Computed values

[PBEsol+DMFT] Zr2RuZn (P4/mmm), (110) surface, 4.6 Å film: electronic specific heat coefficient C_el/T = 10.872 mJ/(mol K²)
[PBEsol+DMFT] Ni3PdCo (Imm2): electronic specific heat coefficient C_el/T = 132.40 mJ/(mol K²)
[PBEsol+DMFT] LiTi2Sb3 (P-4m2): electronic specific heat coefficient C_el/T = 14.898 mJ/(mol K²)
[PBEsol+DMFT] SnNbAs (P4/nmm): electronic specific heat coefficient C_el/T = 3.300 mJ/(mol K²)
[PBEsol+DMFT] MoZr4N4 (I4/m): electronic specific heat coefficient C_el/T = 5.958 mJ/(mol K²)
[PBEsol+DMFT] Al2Co3Ni (P4/mmm): electronic specific heat coefficient C_el/T = 43.908 mJ/(mol K²)
[PBEsol+DMFT] MnNb2Ta2 (Fmmm): electronic specific heat coefficient C_el/T = 10.725 mJ/(mol K²)
[PBEsol+DMFT] ZrCrIr6 (P4/mmm): electronic specific heat coefficient C_el/T = 18.584 mJ/(mol K²)
[PBEsol+DMFT] SnCo7FeTa3 (R3m), at 12 GPa: electronic specific heat coefficient C_el/T = 53.38 mJ/(mol K²)
[PBEsol+DMFT] Mn3P (Cmcm), -2.4% uniaxial strain along [010]: electronic specific heat coefficient C_el/T = 50.00 mJ/(mol K²); vs lab value: unstrained Mn3P (I-4): Sommerfeld coefficient 104 mJ/(mol K²)
[PBEsol+DMFT] NiPt3 (R-3m), (11-20) slab, 4.1 Å film: electronic specific heat coefficient C_el/T = 39.120 mJ/(mol K²)
[PBEsol+DMFT] Cu2Sb2S5 (C2/m), nanosheet, 1 layer: electronic specific heat coefficient C_el/T = 13.446 mJ/(mol K²)
[PBEsol+DMFT] Sc3Ag3VS8 (R-3m): electronic specific heat coefficient C_el/T = 63.99 mJ/(mol K²)
[PBEsol+DMFT] Y3Ni2Au (P4/mmm), on the lattice of Y3Ni2Cu: electronic specific heat coefficient C_el/T = 10.812 mJ/(mol K²)
[PBEsol+DMFT] Ru2Ir (P-6m2) (remark: doubtful: differences from other cells or methods may come from unequal k-meshes, smearings or other settings): electronic specific heat coefficient C_el/T = 6.630 mJ/(mol K²)
[PBEsol+DMFT] Mo6IrAl (Pm-3): electronic specific heat coefficient C_el/T = 18.312 mJ/(mol K²)
[PBEsol+DMFT] CoIrPt2Cu2 (C2/m): electronic specific heat coefficient C_el/T = 62.76 mJ/(mol K²)
[PBEsol+DMFT] TiTa2Ge3C6 (P3m1): electronic specific heat coefficient C_el/T = 12.78 mJ/(mol K²)
[PBEsol+DMFT] Ti2CSb (R-3m): electronic specific heat coefficient C_el/T = 8.632 mJ/(mol K²)
[PBEsol+DMFT] Nb2MoCo (P4/mmm), (110) surface, 6.7 Å film: electronic specific heat coefficient C_el/T = 12.344 mJ/(mol K²)
[PBEsol+DMFT] TaRu (P4/nmm): electronic specific heat coefficient C_el/T = 4.656 mJ/(mol K²)
[PBEsol+DMFT] Cr2HgN (Pmmn), on the lattice of Cr2AuN: electronic specific heat coefficient C_el/T = 11.244 mJ/(mol K²)
[PBEsol+DMFT] NbMoCo6 (P4/mmm): electronic specific heat coefficient C_el/T = 56.960 mJ/(mol K²)
[PBEsol+DMFT] divanadium trioxide (V2O3) (C2/m): electronic specific heat coefficient C_el/T = 51.70 mJ/(mol K²)